r²SCANh run on Zn16SbP7N24 (space group Pm, no. 6) finished: calculated band gap = 3.4 eV
HSE run on ordered In0.75Al0.25As (space group P-43m, no. 215) finished: calculated band gap = 1.0 eV
r²SCAN+rVV10 run on rhombohedral Po finished: calculated band gap = 0.0 eV; vs measured: band gap = 0 eV (β, simple rhombohedral, metallic, no gap)
HSE run on GeO (space group P2_1/c, no. 14) finished: calculated band gap = 2.3 eV
HSE06+D3 run on TaF5 (space group P4/n, no. 85), cell parameters taken from VF5 finished: calculated band gap = 8.2 eV
GW (G₀W₀@HSE06) run on CsSc3In3(NO2)F20 (space group P-1, no. 2), start: HSE06 finished: calculated band gap = 9.2 eV
r²SCAN run on Cs2AuCdO (space group P2_1/m, no. 11), (010) surface plane, d_slab = 7.3 Å finished: calculated band gap = 0.0 eV
HSE12s run on InSb-IV (space group Cmcm), +2.4% uniaxial strain along [100] finished: calculated band gap = 0.0 eV; vs measured: unstrained InSb (F-43m): band gap = 0.17 eV (298 K)
mTASK run on C20H24N4O10 (space group P-1, no. 2), external pressure of 1.5 GPa finished: calculated band gap = 2.2 eV
GGA-PBEsol run on CoCu11 (space group C2/m, no. 12), (010) in-plane biaxial strain of +1.5% finished: calculated band gap = 0.0 eV
mTASK run on ordered Zn0.5Hg0.5Te (space group P3m1, no. 156) finished: calculated band gap = 0.7 eV
HSE run on AgCu2AsS4 (space group Pmn2_1, no. 31) finished: calculated band gap = 1.5 eV
LDA run on SnPbSeTe (space group Pmn21) finished: calculated band gap = 0.4 eV
HSE run on Zr5Ru (space group Cmmm, no. 65) finished: calculated band gap = 0.0 eV
r²SCAN+rVV10 run on In3BiTe (space group P21/m) finished: calculated band gap = 0.0 eV
HSE run on CsK2Ho(PO4)2 (space group P-3m1) (remark: 4f levels left out) finished: calculated band gap = 6.8 eV
mBJ run on PbO (space group I4/m), +1.2% shear strain between [100] and [001] finished: calculated band gap = 2.1 eV; vs measured: unstrained PbO (tetragonal, P4/nmm): band gap = 1.9 eV (indirect)
HSE run on ordered Na0.5Li1.5HgO2 (space group Pm, no. 6) finished: calculated band gap = 3.5 eV
AM05 run on BaIrF6 (space group R-3m), +3% uniaxial strain along [11-20] finished: calculated band gap = 0.0 eV
r²SCAN+rVV10 run on C4H16In2N2S7Sb2 (space group C2/c, no. 15) finished: calculated band gap = 3.1 eV
HSE run on KLu5Se8 (space group C2/m, no. 12) finished: calculated band gap = 2.4 eV
GW (G₀W₀@HSE06) run on BN (space group Fmm2, no. 42) finished: calculated band gap = 5.5 eV; vs measured: BN (hexagonal layered, P63/mmc): band gap = 6.08 eV (two-photon excitation spectroscopy)
HSE run on AcCrAsO6 (space group C2, no. 5) finished: calculated band gap = 2.8 eV
HSE run on Cu2ThTi2O7 (space group C2/m) finished: calculated band gap = 2.0 eV
HSE run on C8H20BiCuI5N (space group P-1) finished: calculated band gap = 3.0 eV
HSE run on Ba2YAlO5 (space group P2_1/m, no. 11) finished: calculated band gap = 5.1 eV
r²SCAN+rVV10 run on Ba5Bi2Te2 (space group R3, no. 146) finished: calculated band gap = 1.2 eV
LDA (VWN) run on Zr3InN (space group Pm-3m) finished: calculated band gap = 0.0 eV
HSE run on TlHgIF2 (space group P2_1/m, no. 11) finished: calculated band gap = 2.2 eV
HSE run on AgAcPH (space group P4/nmm, no. 129) finished: calculated band gap = 0.5 eV
PBEsol+SOC run on CsK2I3 (space group P-3m1, no. 164) finished: calculated band gap = 3.4 eV
HISS run on V3Fe (space group Pm-3n) finished: calculated band gap = 0.0 eV